Computed values

FeIr₃Rh [Cm] / r2SCAN meta-GGA (remark: not the ground state) / density ρ: 17.71 g/cm³ / mean NN distance: 2.661 Å / a: 8.483 Å / lattice constant b: 3.827 Å / cell parameter along the c axis: 5.994 Å / angle β between the conventional lattice vectors a and c: 134.9 deg
HoFeTeO6 [P-31c] / r²SCAN+U / electron effective mass m*: 22.00 mₑ
Sr₃IrAg [C2/m] / r2SCAN meta-GGA / d ln M/d ln V: -0.50 / incompressibility K: 17.4 GPa
InO [I4/mmm] / HSEsol / magnetic moment: 0.0 μB per atom
RbAuTe4 [C2/c] / r²SCAN+rVV10 / number of electrons in occupied 4p states per Rb atom: 6.0 / VBM-referenced center of mass of the occupied Rb 4p partial DOS: -11.26 eV / number of electrons in occupied 5d states per Au atom: 9.5 / VBM-referenced center of mass of the occupied Au 5d partial DOS: -4.65 eV / number of electrons in occupied 5s states per Te atom: 1.9 / VBM-referenced center of mass of the occupied Te 5s partial DOS: -11.02 eV
C₁₇H₁₈O₃ [P1̄] / HSE06 hybrid DFT / theoretical minimum vertical gap between the valence and conduction bands: 3.62 eV / theoretical electronic band gap Eg with SOC included: 3.45 eV
PbH₂F₆ [C2/c] / r²SCAN+rVV10 / DOS effective mass md* of the conduction band: 0.76 mₑ / effective DOS Nc (T = 300 K): 1.6e+19 cm⁻³ / ΔE to next CB: 1.56 eV / mh: 12 mₑ / valence band DOS mass: 14 mₑ / effective density of states in the valence band at 300 K: 1.3e+21 cm⁻³
Se [C222₁] / r²SCAN+rVV10 and r²SCAN / vibrational frequency with the highest IR intensity: 296 1/cm / IR intensity of the most intense mode: 6.19 km/mol / total infrared absorption intensity: 9.29 km/mol / highest longitudinal-optic (LO) polar mode frequency: 298 1/cm
Mg₅HgO₆ [P3̄m1] / PET-OMAD-S (machine-learned potential) / lowest zone-centre optic mode frequency (negative when imaginary): 29.20 1/cm
molybdenite (MoS₂) [P6₃/mmc], substitutional Re impurity at the Mo site neighboring a substitutional C impurity at the S site / HSE06 hybrid DFT / defect magnetic moment μ in the q = +1 state: 0 μ_B / defect magnetic moment μ in the q = 0 state: 1 μ_B / defect magnetic moment μ in the q = -1 state: 0 μ_B
KSc₃Te₄ [R3̄m], (101̄4) slab / r2SCAN meta-GGA / WF: 3.4 eV
tetragonal perovskite SrHfO₃, (100) in-plane biaxial strain of +4.5% / HSE06 hybrid DFT / theoretical Eg: 5.1 eV [lab value: unstrained SrHfO3 (cubic perovskite, Pm-3m): band gap = 6.1 eV]
Li₂Cr₃NbO₈ [P6₃mc] / r²SCAN+U / ΔE_hull: 4 meV atom⁻¹ / density ρ: 4.59 g/cm³
HfFe2 [Fd-3m], spins tetrahedral / WC / electronic density of states near the Fermi level (within about 0.2 eV): 1.117 states/eV per atom / maximum local spin moment: 1.120 μ_B / total energy with respect to the ferromagnetically initialised state: 115.2 meV per Fe atom
Y5Sn3 [P63/mcm] / revPBE / formation energy: -0.8 eV per atom [lab value: formation enthalpy = -582.4 kJ/mol (calorimetry)]
CaPdZnAl [R3m] / r2SCAN meta-GGA / number of electrons in occupied 4d states per Pd atom: 9.5 / EF-referenced center of mass of the occupied Pd 4d partial DOS: -3.57 eV / number of electrons in occupied 3d states per Zn atom: 10 / EF-referenced center of mass of the occupied Zn 3d partial DOS: -7.59 eV / number of electrons in occupied 3p states per Al atom: 3.0 / EF-referenced center of mass of the occupied Al 3p partial DOS: -2.56 eV